Simulation summary

crystal	space group	system	functional	mean atomic volume [Å³/atom]	measured
monoclinic K₃TaSeTe₃	Cm	Cm order with 44% unlike pairs	HSE	38.9	-
hexagonal RaYbSi₄N₇	P6₃mc	-	r²SCAN	12.1	-
tetragonal Sc₂Mg₂Ag₂CdTl	P4̄m2	-	r²SCAN	20.2	-
alpha2-Ti₃Ga	-	-	r²SCAN	16.2	volume 16.54 Å³/atom (diffraction)